Experimental results

## BaCa4Co2N4 (P4/ncc, 44 atoms per cell, 295 K, diffraction)
Experimental results
unit cell volume: 850 Å³

## Ba2Fe2S2OF2 (I4/mmm, Z = 2, diffraction)
Experimental results
unit cell volume: 325 Å³

## CeB(SiO4)O (stillwellite, P31, Z = 3, single crystal, X-ray diffraction)
Experimental results
unit cell volume: 272 Å³

## CsTb2Ag3Te5 (Cmcm, 44 atoms per cell, 293 K, diffraction)
Experimental results
unit cell volume: 1370 Å³

## Cs2AgF4 (I4/mmm, 14 atoms per cell, 295 K, neutron powder diffraction)
Experimental results
unit cell volume: 300 Å³

## C9H11NO3 (C2, 96 atoms per cell, 120 K, diffraction)
Experimental results
unit cell volume: 902 Å³

## CeVO4 (I41/amd, 24 atoms per cell)
Experimental results
unit cell volume: 356 Å³

## ZnTe (zincblende (B3), F-43m, Z = 4)
Experimental results
unit cell volume: 225 Å³

## Y3Sc2Ga3O12 (garnet, Ia-3d, Z = 8)
Experimental results
unit cell volume: 1930 Å³

## Cu3Al (β1, BiF3 type, Fm-3m, Z = 4, listed for 300-600 C)
Experimental results
unit cell volume: 199 Å³

## MgO (rock salt, Fm-3m, Z = 4, 298 K)
Experimental results
unit cell volume: 74 Å³

## CaMn2O4 (Pbcm, Z = 4, 280 K, diffraction)
Experimental results
unit cell volume: 304 Å³